Simulation summary

## V3O7 [C2/m]
r2SCAN meta-GGA results
density: 3.30 g/cm³
energy above competing phases: 55 meV/atom
cohesive energy: 5.86 eV/atom
states at Fermi level: 0.17 per eV per atom
experiment: V3O7 (C2/c): density = 3.46 g/cm³ (single crystal, macroscopic density)

## 3R-molybdenum(IV) sulfide [R3m, no. 160], nanosheet, 3 ML
PET-MAD-S 1.6+D3(BJ) (machine-learned potential) results
cleavage energy: 0.5 J/m2

## MnCrWO6 [P42nm]
r²SCAN+U results
largest atomic moment: 3.34 μB
magnetisation: 0.12 T
lead of parallel spins over the best other order: -10.4 meV per magnetic atom

## zinc-blende ZnS, P = 9 GPa
GLLB-SC results
mean electron effective mass: 0.22 m_e
experiment: ZnS (cubic, F-43m) at ambient pressure: electron mass = 0.34 m_e

## orthorhombic RbBiCl2F2 [Cmcm, no. 63]
r²SCAN+rVV10 results
lowest optical vibration at Γ: 20 cm⁻¹
highest vibration at Γ, with the longitudinal shift: 455 cm⁻¹

## CaCN2 [R-3m]
DFT (PBEsol) results
bulk modulus: 75 GPa

## YRuCuP2 [P4/nmm], no spin
r2SCAN meta-GGA results
shear modulus: 74 GPa
Young's modulus: 187 GPa

## cubic LiSrIrH6 [F-43m, no. 216]
DFT-LDA results
density: 5.32 g/cm³

## orthorhombic CdAlF5 [Immm, no. 71]
r²SCAN+rVV10 results
formation energy: -3.3 eV/atom

## orthorhombic K2MgBeP2 [Ibam, no. 72]
r2SCAN meta-GGA results
net magnetic moment: 0.0 μB/atom

## SnCl2 [P-3m1]
HSE06 hybrid DFT results
calculated band gap: 2.8 eV
experiment: SnCl2 (Pnma): band gap = 3.9 eV (300 K, diffuse reflectance)

## gaspéite (nickelous carbonate)
PBE, unrelaxed results
mean altermagnetic splitting in PBE: 0.049 eV
largest altermagnetic splitting in PBE: 0.32 eV
largest site moment in PBE: 1.54 μB